{"compound": "cubic Y₂RuPd", "space_group": "Fm3̄m", "method": "r²SCAN", "enthalpy of formation [eV per atom]": -0.6}
{"compound": "tetragonal SrRhPdSnSb", "space_group": "P4/nmm", "method": "r²SCAN", "calculated Eg (with SOC) [eV]": 0.00}
{"compound": "diamond-cubic C", "system": "beryllium interstitial migration, charge state +2", "method": "r²SCAN", "three-dimensional diffusion barrier [eV]": 1.35}
{"compound": "Sr2Zn3Ga2", "space_group": "C2/m", "method": "r²SCAN", "bare plasma frequency ωpl [eV]": 3.99, "r.m.s. Fermi speed [×10⁵ m/s]": 5.06, "ρ0λ product [×10⁻¹⁶ Ω m²]": 17.5, "minimum plasma frequency [eV]": 2.53, "Drude plasma energy (maximum over directions) [eV]": 5.15, "product of resistivity and electron mean free path along the most favourable axis [×10⁻¹⁶ Ω m²]": 11.9}
{"compound": "cubic IrF₃", "space_group": "Fd3̄m", "method": "r²SCAN", "energy above the hull (EAH) [meV/atom]": 26, "cohesive energy per atom [eV per atom]": 3.95, "crystal density [g/cm3]": 6.05, "formation energy with SOC [eV per atom]": -1.533, "experiment": "Ir2F6 (R-3c): formation enthalpy = -1013 kJ/mol (0 K)"}
{"compound": "triclinic Cs₂AgFe₃F₁₂", "space_group": "P1̄", "method": "r²SCAN+U", "NV (300 K) [cm⁻³]": 1.4e+21, "energy separation to the next valence band of the same spin [eV]": 0.02, "absolute VBM↑–VBM↓ separation [eV]": 0.00}
{"compound": "ZnNiF4", "space_group": "Cmmm", "method": "r²SCAN+U", "RMS atomic displacement (F, a axis, 298 K) [angstrom]": 0.107, "root-mean-square displacement of fluorine atoms along b at 298 K [angstrom]": 0.107, "rms vibrational amplitude of fluorine in the c direction at 298 K [angstrom]": 0.087}
{"compound": "trigonal NiAgBi₂", "space_group": "P3̄m1", "method": "r²SCAN", "incompressibility [GPa]": 76}
{"compound": "orthorhombic ErNiSi₃", "space_group": "Cmmm", "method": "r²SCAN", "one-dimensional rms displacement of Er atoms at 298 K [angstrom]": 0.064, "one-dimensional rms displacement of Ni atoms at 298 K [angstrom]": 0.065, "one-dimensional rms displacement of Si atoms at 298 K [angstrom]": 0.077}
{"compound": "La3AgAl", "space_group": "C2/m", "method": "r²SCAN", "normalized volume derivative of the magnetic moment, (V/M)(dM/dV)": 5.75, "inverse volume compressibility [GPa]": 38.5}
{"compound": "BiTeO4", "space_group": "C2", "method": "r²SCAN", "remark": "signs depend on the cell's orientation", "lattice-mediated part of the Pockels coefficient r61 [pm/V]": -8.70, "lattice-mediated part of the Pockels coefficient r22 [pm/V]": -5.24, "lattice-mediated part of the Pockels coefficient r32 [pm/V]": -3.27, "lattice-mediated part of the Pockels coefficient r12 [pm/V]": -2.52, "lattice-mediated part of the Pockels coefficient r41 [pm/V]": 2.49, "lattice-mediated part of the Pockels coefficient r43 [pm/V]": -1.64}
{"compound": "amorphous Si19Sb6Te51.8Se23.2", "method": "a learned potential", "density (d) [g/cm3]": 4.536, "atom density [atoms/nm³]": 28.148, "average coordination number": 2.540}